First-principles data

Crystal & Space group & System & Functional & Result & expt. \\
\hline
carbon ditelluride & Pa$\bar{3}$ & - & B3LYP & calculated E$_{g}$^dir 2.371 eV & - \\
Ag1 In5 S8 & P$\bar{4}$2m & T/K = 300 & r²SCAN+rVV10 & a-axis phonon thermal conductivity κ$_{ph}$ 3.0 W/m·K; κ$_{L}$,b 3.0 W/m·K; lattice thermal conductivity κ$_{l}$ in the c direction 1.0 W/m·K & Ag1 In5 S8 (alloy, Fd-3m): thermal conductivity = 2.6 W/(m K) (300 K, absolute steady-state method) \\
Mo1 O6 W1 Zn2 & P2$_{1}$/c & - & r²SCAN+U & pressure derivative of the band gap -2.8 meV/GPa; calculated volume deformation potential of the band gap a$_{V}$ 0.59 eV; calculated volume deformation potential of the minimum direct band gap 0.53 eV; slope of ln(magnetic moment) vs. ln(volume) 0.11; bulk modulus B 210 GPa & - \\
LiCa2C3H & P4/mbm & (110) surface, ending in half a plane of Li2H2 over Ca, from the bulk band edges & HSE06 hybrid DFT & valence band maximum below the vacuum level 2.02 eV & - \\